Crystal & Space group & Case & Method & Remark & Result & measured \\
\hline
Al2CaSe4 & I-4 & - & PET-OMAD-S (machine-learned potential) & - & elastic stiffness coefficient c44 15.36 GPa; polycrystalline Poisson's ratio ν (Hill average) 0.279; polycrystalline P-wave velocity 3.425 km/s; S-wave velocity of the polycrystalline material 1.896 km/s; Debye characteristic temperature from elastic data 214.1 K & - \\
In2PtYb & Cmcm & - & r2SCAN meta-GGA & - & calculated bandgap energy 0.0 eV & - \\
S8O & P-1 & - & r²SCAN+D4 & - & calculated direct gap E_g^dir 2.55 eV & - \\
YTaO4 & P2/c & (010) surface, 16.1 Å film & DFT-LDA & - & average nearest-neighbour interatomic distance 1.943 Å; distance between the top and bottom atomic planes of the slab 15.20 Å; separation of the closest pair of atoms 1.824 Å & - \\
W2AgK3O8 & C2/c & - & r2SCAN meta-GGA & - & volume per atom 17 Å3/atom & - \\
zinc-blende AlAs & - & - & GGA-PBE & - & calculated bandgap energy 1.5 eV & band gap 2.2 eV (298 K) \\
zinc-blende AlP & F-43m & - & GGA-PBEsol & - & calculated lowest direct band-gap energy E_dir 3.133 eV & smallest direct gap 3.6 eV (298 K, at zone centre) \\
V12Sr19O49 & P3 & - & r2SCAN meta-GGA & - & mass density 3.87 g/cm3; formation energy ΔE_cp relative to the most competing phases 44 meV/atom; cohesive energy 5.94 eV per atom & - \\
ZnCu & P4/nmm & - & r2SCAN meta-GGA & - & volume per atom 13 Å3/atom & ZnCu (Pm-3m): volume 12.77 Å³/atom (diffraction) \\
WTaSe4 & C2/m & - & rVV10 & doubtful & electronic density of states near the Fermi level (within about 0.4 eV) 0.453 states/eV per atom & - \\
PbMgSe2 & R-3m & - & GGA-PBEsol & - & wavenumber of the lowest-lying optical phonon at the Brillouin zone centre (negative if imaginary) 66.71 cm-1; average lattice thermal conductivity at 300 K 1.644 W/m·K; lattice thermal conductivity perpendicular to the c axis at 300 K 1.520 W/m·K; κ_L,c(300 K) 1.891 W/m·K; orientation-averaged phonon thermal conductivity at 300 K for isotopically pure material 1.655 W/m·K & - \\
hexagonal GaN & - & - & GFN1-xTB (tight binding) & - & elastic stiffness coefficient c44 42.48 GPa; polycrystalline Poisson's ratio ν (Hill average) 0.270; empirically predicted hardness H_V 7.990 GPa; polycrystalline P-wave velocity 5.599 km/s; S-wave velocity of the polycrystalline material 3.141 km/s; Debye characteristic temperature from elastic data 443.0 K & C44 105 GPa (single crystal, 300 K), Poisson's ratio 0.23 (wurtzite), microindentation hardness 10.2 GPa (wurtzite), longitudinal speed of sound 7.8 km/s (from the single-crystal elastic constants), transverse speed of sound 4.444 km/s (single crystal, average of measured single-crystal elastic constants), Debye temperature 600 K (wurtzite) \\
Cd9Te8Cl2 & C2 & - & r²SCAN+rVV10 & - & electron DOS mass 0.15 mₑ; m*_e along the lightest axis 0.14 mₑ; electron effective mass in the heaviest direction 0.17 mₑ; energy of the next band above the CBM at the same k-point, relative to the CBM 1.54 eV; hole density-of-states effective mass 3.30 mₑ; minimum eigenvalue of the hole effective-mass tensor 0.64 mₑ & - \\
L12 Pt3Pb & Pm-3m & Cd substituting for Pb, 1 in 8 & rev-vdW-DF2 & doubtful & electronic density of states near the Fermi level (within about 0.4 eV) 0.404 states/eV per atom & - \\
Ge3Si & P-4m2 & +4.5% uniaxial strain along [001] & GGA-PBEsol & - & Debye characteristic temperature from elastic data 391.4 K & - \\
K2RbF7 & C2/m & - & r²SCAN+rVV10 & - & lowest optical phonon frequency 30 cm-1; max. Gamma-point phonon frequency (incl. LO/TO splitting) 604 cm-1; summed width of the hyperbolic frequency windows 357 cm-1 & - \\